At the vdW-DF-cx level, KFeO2 (potassium monoferrite) [#61] shows a μ_spin(Fe) of 3.15 Bohr magnetons. When KFeO2 (Pbca) is measured, the ordered moment is 3.91 μB (for Fe, neutron powder diffraction).
According to AM05, L10 iron platinum has a μ_spin(Fe) of 2.87 Bohr magnetons and a μ_spin(Pt) of 0.00 Bohr magnetons. Experiment gives it an ordered moment of 2.8 μB (for Fe, by neutron diffraction, on a bulk sample).